DFT results

1. C$_{32}$H$_{22}$F$_{10}$N$_2$O$_6$ in P$\bar{1}$: HSE calculated band gap 3.54 eV
2. Y$_2$WRu$_5$B$_2$ in P4/mbm: r²SCAN calculated band gap 0.00 eV
3. La₂Pd₂AlInGa₄ in Pmm2: GGA-PBEsol calculated band gap 0.00 eV
4. LiH$_2$I in Cmcm: HSE calculated band gap 6.08 eV
5. KAgNpBr6 in P-31c: r2SCAN+rVV10 calculated band gap 1.18 eV
6. SrCuSF in P4/nmm: HSE calculated band gap 2.88 eV [expt.: band gap = 3.1 eV]
7. Li$_3$UN$_3$ in Pm$\bar{3}$m: HSE calculated band gap 1.01 eV
8. ClK₂NaSe₂Te in Amm2: r2SCAN+rVV10 calculated band gap 0.89 eV
9. CoGa$_2$O$_4$ (cobalt gallate) in Imma: HSE calculated band gap 2.62 eV [expt.: CoGa2O4 (Fd-3m): optical gap = 3.55 eV (single crystal, melt-grown bulk, ellipsometry)]
10. La$_2$FeGaO$_6$ in P2$_1$/c: r2SCAN+U calculated band gap 2.41 eV
11. NaCaSb in P4/nmm: HSE calculated band gap 1.53 eV
12. RuSi (ruthenium monosilicide) in F$\bar{4}$3m: HSE calculated band gap 0.58 eV [expt.: RuSi (P213): band gap = 0.26 eV (electrical transport)]